r²SCAN predicts that Fe73Co16B11 metallic glass (at.%) (remark: a learned potential made the glass) has a harmonic specific heat at 500 K of 0.465 J/(g K) and a harmonic specific heat at 600 K of 0.471 J/(g K).

SCAN+rVV10 predicts that In3Pu [Pm-3m, No. 221] (remark: not the ground state) has a total magnetic moment per atom of 1.5 μB/atom.

HSE06+D3(BJ) gives 1T-HfSe2 [P-3m1] a computed energy gap of 1.2 eV. In the lab, it shows a band gap of 1.1 eV.

PBEsol gives PtNiMnSc [F-43m, No. 216] a computed energy gap of 0.0 eV.

r²SCAN gives Pt2FePd5 [I4/mmm] a total magnetic moment per atom of 0.8 μB/atom.

HISS gives geikielite (magnesium titanium trioxide) (biaxially strained by +3% in the (11-20) plane, cell otherwise fixed) a computed energy gap of 5.9 eV. As measured, unstrained MgTiO3 (geikielite, R-3) has a band gap of 3.7 eV.

r²SCAN predicts that AuNiSe2 [P63/mmc, No. 194] has a minimum gold–selenium bond distance d_min of 2.42 Å and a minimum nickel–selenium bond distance d_min of 2.42 Å.

r²SCAN gives the Al2PdPt8(100) surface [C2/m, No. 12] (13.3 Å thick film) a mean NN distance of 2.588 Å, a vertical distance between the film's topmost and bottommost nuclei of 12.13 Å and a shortest interatomic distance of 2.480 Å.

r²SCAN predicts that LaB3N [I4/mmm, No. 139] has a ρ_calc of 5.15 g/cc, a signed distance to the hull of all other phases (positive above) of 81 meV atom⁻¹, a cohesive energy of 6.39 eV/atom and a DOS at the Fermi level of 0.10 per eV per atom.

r²SCAN+rVV10 predicts that CdTlKSe2 [C2/m, No. 12] has a m*_DOS (electrons) of 1.6 m₀, an effective DOS Nc (T = 300 K) of 4.9e+19 per cm³, a ΔE to next CB of 0.60 eV, an effective hole mass of 0.65 m₀, a hole density-of-states effective mass of 1.1 m₀ and a valence band effective density of states Nv at room temperature of 3e+19 per cm³.

r²SCAN+rVV10 gives K3MgIn3Cl8 [R-3m] a m* of holes parallel to the (001) plane of 5.0 m₀ and a hole effective mass along [001] of 1.2 m₀.

r²SCAN+rVV10 shifted to the HSE06 gap predicts that Na2KAt3 [I4/mmm, No. 139] has a refractive index in the long-wavelength limit of 1.92, a high-frequency dielectric constant of 3.69, a refractive index n (λ = 589 nm) of 1.99, a birefringence in the long-wavelength limit of 0.001, a Δn(589 nm) of 0.002 and a constringence of 17.

r²SCAN+rVV10 predicts that ZnHgCuAgI6 [C2, No. 5] has a formation energy per atom of -0.4 eV/atom.

r²SCAN predicts that Ir2TaGe2 [Pnnm, No. 58] has a computed energy gap of 0.0 eV.

r²SCAN gives AlB2-type TiB2 [P6/mmm] a mean coefficient of linear thermal expansion at 1000 K of 7.9 ppm/K and a mean coefficient of linear thermal expansion at 1300 K of 8.1 ppm/K.

r²SCAN+SOC gives n-type carriers in SiPN3 [P21, No. 4] a Seebeck coefficient at room temperature and a carrier concentration of 1e+18 cm⁻³ of -590 μV K⁻¹, a Seebeck coefficient at room temperature and a carrier concentration of 1e+19 cm⁻³ of -392 μV K⁻¹, a Seebeck coefficient at room temperature and a carrier concentration of 1e+20 cm⁻³ of -199 μV K⁻¹ and a Seebeck coefficient at room temperature and a carrier concentration of 1e+21 cm⁻³ of -65 μV K⁻¹.

r²SCAN+rVV10 predicts that KCsP [P-3m1, No. 164] has a formation energy per atom of -0.4 eV/atom.

r²SCAN+rVV10 gives NpKH2F8 [P-1, No. 2] a formation energy per atom of -2.9 eV/atom.

r²SCAN+rVV10 with HSE06 band edges gives a Bi vacancy in BiSb7Te12 [C2/m, No. 12] (in the growth environment that most promotes this defect) an energy of defect formation with the Fermi level at the gap centre of -0.16 eV.

r²SCAN+rVV10 with HSE06 band edges predicts that a Tm-for-Cs substitution in anti-CdCl2-type dicesium oxide (remark: further charges may be stable; 4f levels left out) has a (2+/1+) thermodynamic transition level above the valence band edge of 0.91 eV, a (2+/1+) thermodynamic transition level below the conduction band edge of 1.35 eV, a (1+/0) thermodynamic transition level above the valence band edge of 2.21 eV and a (1+/0) thermodynamic transition level below the conduction band edge of 0.05 eV.

r²SCAN+rVV10 predicts that amorphous In65Zn35 oxide (remark: a learned potential made the glass) has a density d of 6.55 g/cc.

r²SCAN+rVV10 gives Bi3In8Ba3 [Immm, No. 71] a ratio of absorption cross-section to particle volume for a small sphere suspended in water at wavelengths of 400 to 700 nm of 15 μm²/μm³ and a ratio of absorption cross-section to particle volume for a small sphere suspended in water at wavelengths of 700 to 1350 nm of 3.9 μm²/μm³.

r²SCAN predicts that SnCdPb2Te4 [R3m, No. 160] (at p = 2 GPa) has a volume per atom of 31 Å3/atom.

r²SCAN+rVV10 shifted to the HSE06 gap gives Na2CsSb [Pmmn, No. 59] a computed E_onset − Eg of 0.26 eV, a photon energy hν at the 10 per micron onset of direct absorption of 2.10 eV, a direct absorption coefficient at 589 nm of 10 per μm and an ideal solar conversion efficiency of a 0.5 micron thick PV cell without phonon-assisted absorption of 26.8 %.

r²SCAN+U+rVV10 predicts that MnRbICl6 [Cm, No. 8] has an energy above the convex hull of 129 meV atom⁻¹, a ρ_calc of 3.03 g/cc and a formation energy per atom including spin-orbit coupling of -1.083 eV/atom.

r²SCAN predicts that Ta5Co [Cmmm] has an Im ε_inter at ħω = 3 eV of 15 and an Im ε_inter at ħω = 5 eV of 13.

r²SCAN+rVV10 predicts that tellurium(VI) oxide [C2/m, No. 12] has a formation energy per atom of -0.9 eV/atom. When TeO3 (R-3c) is measured, the formation enthalpy is -352 kJ/mol.

r²SCAN shifted to the HSE06 gap+SOC predicts that Cs2UO2Cl4 [C2/m] has a refractive index in the long-wavelength limit of 1.72, a high-frequency dielectric constant of 2.95, a refractive index n (λ = 589 nm) of 1.75, a birefringence in the long-wavelength limit of 0.022, a Δn(589 nm) of 0.038 and a constringence of 34. In experiments on it, the refractive index is 1.695 (at 589 nm, greatest principal value).

r²SCAN+U gives VTiO3 [R-3, No. 148] a modulus of elasticity in shear of 89 GPa and a Young's modulus of elasticity of 231 GPa.

r²SCAN+rVV10 gives LaCsGeSe4 [P21, No. 4] a volume per atom of 32 Å3/atom.

LDA gives Mg2Co2Ge [P4/mbm] (remark: doubtful: it includes the strain energy of another functional's geometry) a formation energy per atom of -0.2 eV/atom.

r²SCAN+rVV10 gives SrNiF6(10-10) [R-3m] covered by LaCuO2(01-12) [R-3m] an interface separation energy of 1.00 J m-2, a smallest cross-interface atomic separation of 2.22 Å and an interfacial dipole shift of -3.01 eV.